Calculated properties

formula & space group & system & method & remark & result & experimental value \\
\hline
AlCrSe$_{3}$ & Cmc2$_{1}$ & neutral Al-site vacancy (V$_{\mathrm{Al}}$), 30-atom cell & HISS & doubtful & calculated widest gap in the density of states around E$_{F}$ 0.594 eV; calculated E$_{LUMO}$ − E$_{HOMO}$ 0.594 eV; total spin magnetic moment of the cell 15 μ_B; largest atomic spin magnetic moment 3.187 μ_B & - \\
Al$_{2}$Ir$_{2}$NiCoV$_{2}$ & P-4m2 & - & r²SCAN & - & ΔE$_{f}$ -0.64 eV/atom & - \\
Hf$_{3}$C$_{2}$F & P-3m1 & on the lattice of Hf3C2N & GGA-PBEsol & - & min. optical phonon freq. at Γ (imag. as negative) 103.9 1/cm & - \\
AlAu$_{4}$Ti & Cmmm & - & r²SCAN & - & abs. cross section per particle volume (small sphere in water, 400–700 nm) 11 μm²/μm³; abs. cross section per particle volume (small sphere in water, 700–1350 nm) 3.6 μm²/μm³ & - \\
GaLaTe$_{2}$ & P2$_{1}$/m & Se dopant on a Te site (Se$_{\mathrm{Te}}$), site 2e at 0.7 0.25 0.42, in the growth that favours it most & r²SCAN+rVV10 with HSE06 band edges & - & defect formation energy of the 0 charge state for E$_{F}$ at the valence band edge 0.31 eV & - \\
Hf$_{2}$AgTeO$_{8}$ & Cmmm & - & r²SCAN & - & rms displacement of Ag along the a axis at 298 K 0.067 angstrom; square root of the b-axis mean-square displacement of Ag at 298 K 0.102 angstrom; root mean square atomic displacement (Ag, ∥ c, 298 K) 0.059 angstrom; rms displacement of Hf along the a axis at 298 K 0.077 angstrom; square root of the b-axis mean-square displacement of Hf at 298 K 0.056 angstrom; root mean square atomic displacement (Hf, ∥ c, 298 K) 0.056 angstrom & - \\
niobium(IV) bromide & C2/m & - & r²SCAN+rVV10 & - & Pugh ratio (K/G) 1.80; longitudinal speed of sound 2.61 km s⁻¹; transverse sound velocity 1.47 km s⁻¹; average acoustic velocity 1.64 km s⁻¹; Debye temperature (Θ$_{D}$) 159 K; amorphous limit of the lattice thermal conductivity 0.33 W/m·K & - \\
W2Ru5Ir & I4/mmm & - & r²SCAN & - & mean Bader atomic volume of tungsten 13.0 Å3; mean Bader atomic volume of ruthenium 14.2 Å3; mean Bader atomic volume of iridium 16.3 Å3 & - \\
V4Ir5Zn & P4/mmm & - & r²SCAN & - & nearest-neighbour V–Ir distance 2.57 angstrom; nearest-neighbour Ir–Zn distance 2.68 angstrom & - \\
PdNiCuO$_{4}$ & Imma & - & r²SCAN+U & - & nearest-neighbour Cu–O distance 1.89 angstrom; nearest-neighbour Pd–O distance 2.00 angstrom; nearest-neighbour Ni–O distance 2.03 angstrom & - \\
ScBrI$_{2}$ & C2/m & - & HSE06+D3 & - & mass density 4.308 g/cm^3; nearest-neighbor distance averaged over all atoms 2.766 angstrom; cell parameter a 13.45 angstrom; lattice parameter b 5.743 angstrom; unit-cell parameter c 7.989 angstrom; lattice parameter β (conventional cell) 108.9 deg & - \\
C$_{16}$H$_{14}$N$_{2}$O$_{10}$ & P-1 & - & r²SCAN+rVV10 & - & V/N 9.4 Å³ per atom & volume 10.26 Å³/atom (298 K, diffraction) \\
monoclinic KHoW & - & at 300 K & r²SCAN & - & 100 × F$_{cubic}$/F$_{harmonic}$ at classical thermal displacements 14; four-phonon percentage of the total scattering rate of heat-carrying phonons 9; tunnelling contribution as a percentage of thermal conductivity 13 & - \\
BiBaF$_{6}$ & P4$_{2}$/mcm & - & r²SCAN & elastically unstable & mass density 5.30 g/cm^3 & - \\
NiRb$_{2}$Br$_{4}$Cl$_{2}$ & I4/mmm & - & r²SCAN+U+rVV10 & - & 3p-projected electron count per Cl site in the occupied bands 5.5; band center ε_3p − E$_{F}$ of occupied Cl states -2.05 eV & - \\
a-(SiO$_{2}$)$_{0.901}$(B$_{2}$O$_{3}$)$_{0.099}$ & - & - & r²SCAN & a learned potential made the glass & low-frequency dielectric constant 3.734 & - \\